First-principles data

According to DFT (PBEsol), tetragonal GdCoSi3 [I4mm] has a density of states within about 0.2 eV of the Fermi level of 0.336 states/eV per atom, a spin polarisation near the Fermi level of -11.20 % and a largest spin moment on one atom of 6.913 μB.
At the vdW-DF-C09 level, tetragonal HfMgTi2Sb2 [I4mm] (cell parameters taken from HfMgTi2Bi2) (remark: doubtful: the average over energy may be far from the value at the Fermi level itself, and can even change the other way) shows a density of states within about 0.2 eV of the Fermi level of 0.869 states/eV per atom.
At the DFT (PBEsol) level, HgSiSe [P3m1] shows a density of states within about 0.2 eV of the Fermi level of 0.296 states/eV per atom and a mean Fermi velocity of 8.122 10⁵ m/s.
At the optB86b-vdW level, tetragonal CaPt2BP [I4mm] shows a density of states within about 0.2 eV of the Fermi level of 0.439 states/eV per atom.
According to r2SCAN+SOC, ScAuGa [P-62m] has a density of states within about 0.2 eV of the Fermi level of 0.243 states/eV per atom.
According to DFT (PBEsol), tetragonal ScLaYAg [P4mm] has a density of states within about 0.2 eV of the Fermi level of 1.425 states/eV per atom, a shear modulus (Hill average) of 25.33 GPa, a Young's modulus (Hill average) of 64.34 GPa, an elastic constant C11 of 77.89 GPa, an elastic constant C12 of 34.60 GPa and an elastic constant C13 of 37.03 GPa.
At the MS-PBEl level, tetragonal TiMn2Fe5 [I4/mmm] (at a pressure of 10 GPa) (remark: doubtful) shows a density of states within about 0.2 eV of the Fermi level of 0.739 states/eV per atom, a spin polarisation near the Fermi level of -0.25 % and a largest spin moment on one atom of 1.627 μB.
At the N12-SX level, Nb2Pt [I4/mcm] shows a density of states within about 0.2 eV of the Fermi level of 0.528 states/eV per atom.
According to rMS-RPBEl, a freestanding sheet of rhombohedral Hf2TiTe6 [R-3] (layer number N = 1) (remark: doubtful: the k-mesh, or the interpolation on it, may be too coarse) has a density of states within about 0.2 eV of the Fermi level of 0.381 states/eV per atom.
At the r2SCAN+SOC level, monoclinic HfTa2Nb2 [C2/m] shows a density of states within about 0.2 eV of the Fermi level of 1.331 states/eV per atom.
According to DFT-LDA, tetragonal Ni3Rh5 [P4/mmm] has a density of states within about 0.2 eV of the Fermi level of 1.698 states/eV per atom.
According to hybrid DFT (HSE06), Ru3Ge [Pm-3m] has a density of states within about 0.2 eV of the Fermi level of 0.624 states/eV per atom, a spin polarisation near the Fermi level of -63.77 %, a shear modulus (Hill average) of 37.06 GPa, a Young's modulus (Hill average) of 105.7 GPa, an elastic constant C11 of 264.7 GPa and an elastic constant C12 of 225.0 GPa.
At the hybrid DFT (HSE06) level, Ti3C2N [P-3m1] (+2.4% uniaxial strain along [1-100]) shows a density of states within about 0.2 eV of the Fermi level of 0.172 states/eV per atom, an energy relative to the unstrained cell of 8.867 meV/atom and a uniaxial stress, positive in tension of 12.06 GPa.
At the hybrid DFT (HSE06) level, tetragonal HfMg [P4/nmm] shows a density of states within about 0.2 eV of the Fermi level of 0.266 states/eV per atom and a mean Fermi velocity of 5.859 10⁵ m/s.
According to r2SCAN+rVV10, orthorhombic La4NiAl3 [Pmm2] (cell parameters taken from La4NiGa3) has a density of states within about 0.2 eV of the Fermi level of 0.907 states/eV per atom.
According to DFT (PBEsol), cubic TiCo2Sn [Fm-3m] (cell parameters taken from HfCo2Sn) has a density of states within about 0.2 eV of the Fermi level of 0.334 states/eV per atom, a mean Fermi velocity of 3.170 10⁵ m/s, a spin polarisation near the Fermi level of 68.95 % and a largest spin moment on one atom of 1.069 μB. In experiments on unstrained TiCo2Sn (Fm-3m), the ordered moment is 1.03 μB (for Co, Moment per Co).
At the hybrid DFT (HSE06) level, FeB4 [Pnnm] (+3% uniaxial strain along [010]) shows a density of states within about 0.2 eV of the Fermi level of 0.144 states/eV per atom.
At the r2SCAN+SOC level, cubic K2TaAlO6 [Fm-3m] ([001] axis strained uniaxially by -4.5%) shows a density of states within about 0.2 eV of the Fermi level of 0.595 states/eV per atom, an energy relative to the unstrained cell of 23.47 meV/atom and a uniaxial stress, positive in tension of -15.13 GPa.
According to DFT (r2SCAN), rhombohedral Ti [R-3m] ([1-100] axis strained uniaxially by -0.8%) has a density of states within about 0.2 eV of the Fermi level of 1.081 states/eV per atom, a mean Fermi velocity of 2.944 10⁵ m/s, an energy relative to the unstrained cell of 0.621 meV/atom and a uniaxial stress, positive in tension of -1.105 GPa.
According to SG4, hexagonal YbPd3B2 [P6/mmm] has a density of states within about 0.2 eV of the Fermi level of 0.336 states/eV per atom.
At the MS2 level, tetragonal TiPt [P4/nmm] shows a density of states within about 0.2 eV of the Fermi level of 1.037 states/eV per atom and a mean Fermi velocity of 3.401 10⁵ m/s.
According to PBEsol+SOC, tetragonal LaCuNiGe2 [I-4m2] has a density of states within about 0.2 eV of the Fermi level of 0.450 states/eV per atom.
At the MGGAC level, tetragonal FeMnPt3Ni [P4mm] (at a pressure of 2 GPa) (remark: not the ground state) shows a density of states within about 0.2 eV of the Fermi level of 0.732 states/eV per atom, a spin polarisation near the Fermi level of -62.01 % and a largest spin moment on one atom of 4.081 μB.
According to hybrid DFT (HSE06), tetragonal Y2PdCu3Ga4 [P-4m2] has a density of states within about 0.2 eV of the Fermi level of 0.393 states/eV per atom.